formula, source, volume of the unit cell
"SnO2 (rutile type, P42/mnm, Z = 2)", measured, "71.97 Å³, or 12.00 Å³ per atom"
"MnInNi2 (Fm-3m, Z = 4, diffraction)", measured, "224.2 Å³, or 14.01 Å³ per atom"
"Cd3SiO5 (P4/nmm, 18 atoms per cell, X-ray diffraction)", measured, "231.4 Å³, or 12.86 Å³ per atom"
"Ba5(MnO4)3Cl (apatite, P63/m, Z = 2)", measured, "736.6 Å³, or 17.54 Å³ per atom"